First-principles data

[PW91] trigonal ordered In0.75Al0.25N [P3m1, no. 156] (remark: doubtful: it includes the strain energy of another functional's geometry): ΔEf = -0.2 eV atom⁻¹
[r2SCAN] orthorhombic CdAg3Mg2La3 [Amm2, no. 38]: ΔEf = -0.3 eV atom⁻¹
[PBEsol] rhombohedral LuMg [R-3m, no. 166]: average DOS within approximately ±0.4 eV of the Fermi level = 0.966 states/eV per atom, G_VRH = 25.91 GPa, modulus of elasticity (Hill average) = 65.81 GPa, second-order elastic constant C11 = 99.43 GPa, second-order elastic constant C12 = 28.16 GPa, second-order elastic constant C13 = 14.88 GPa
[r2SCAN+rVV10] hexagonal VNbN2 [P-6m2, no. 187]: average DOS within approximately ±0.4 eV of the Fermi level = 0.183 states/eV per atom
[PBEsol, with HSE06's band energies] cubic cesium hydride [Pm-3m, no. 221], carriers: holes: full-matrix-element hole mobility along the axis where it is largest = 140 cm²/(V s), product of the hole mobility and the 3/2 power of the relative DOS effective mass = 48 cm²/(V s), hole transport relaxation time τh = 41 fs, relative contribution of acoustic phonons to the hole resistivity = 10 %, density of states effective mass m*d of holes from HSE06 bands = 0.50 m_0
[PBEsol] rock-salt SrS [Fm-3m]: G_VRH = 34.59 GPa, modulus of elasticity (Hill average) = 85.28 GPa, second-order elastic constant C11 = 122.9 GPa, second-order elastic constant C12 = 18.35 GPa, second-order elastic constant C44 = 26.08 GPa
[PBEsol] orthorhombic Ni3CoSi2 [Pmc21, no. 26], +4.5% shear strain between [100] and [010]: average DOS within approximately ±0.4 eV of the Fermi level = 0.530 states/eV per atom, E_strained − E_unstrained = 6.089 meV per atom, shear component of the stress tensor = 4.042 GPa
[r2SCAN+rVV10] monoclinic ThPdCsCl7 [Pm, no. 6]: net magnetic moment μ = 0.0 Bohr magnetons per atom
[DD-RSH-CAM] LiSi2N3 [Cmc21]: offset of the lowest direct gap above the band gap calculated with DD-RSH-CAM = 0.45 eV
[r2SCAN] orthorhombic PtK2S2 [Immm, no. 71]: cell volume per atom = 24 Å^3/atom [measured: volume = 23.82 Å³/atom (diffraction)]
[PBEsol] chalcopyrite copper gallium telluride: density = 6.015 g/cm³, mean NN distance = 2.568 Å, lattice parameter a = 5.989 Å, lattice constant c = 11.96 Å, average nearest-neighbor distance at the 4-coordinate Te site = 2.593 Å [measured: density = 5.87 g/cm³ (chalcopyrite), a = 6.013, c = 11.92 Å (chalcopyrite)]
[r2SCAN] orthorhombic AlZr2 [Fddd, no. 70]: density = 5.49 g/cm³, energy above the lowest-energy combination of other phases = 60 meV per atom, cohesive energy (E_coh) = 5.34 eV atom⁻¹, density of states at the Fermi level = 1.09 per eV per atom [measured: AlZr2 (phase not stated): density = 5.654 g/cm³ (X-ray density)]
[r2SCAN] tetragonal MnTl2Se4 [I-42d, no. 122]: maximum local magnetic moment = 4.21 Bohr magnetons, net magnetization = 0.00 T, min(E_non-FM) − EFM = -35 meV per magnetic atom
[EAM (force field)] trigonal Al3CuPt [P3m1, no. 156] (remark: doubtful: it relaxed to a cell whose proportions differ from the given one's by over 8%): wavenumber of the lowest-lying optical phonon at the Brillouin zone centre (negative if imaginary) = 64.31 cm-1
[PBEsol] B1 potassium chloride: polycrystalline longitudinal sound velocity = 3.970 km s⁻¹, transverse sound velocity vt of the polycrystalline aggregate = 2.220 km s⁻¹, θD from elastic constants = 235.6 K [measured: longitudinal speed of sound = 3.928 km/s (rock salt, single crystal, 297 K, Hill average of single-crystal elastic constants, resonance), transverse speed of sound = 2.18 km/s (sylvite), Debye temperature = 230 K (low-temperature value)]
[HSE06@PBE] Mg2SiO4 [Fd-3m], +1.6% uniaxial strain along [001]: calculated E_gap = 6.8 eV [measured: unstrained Mg2SiO4 (forsterite, Pnma): band gap = 8.7 eV (300 K, normal-incidence specular reflectance)]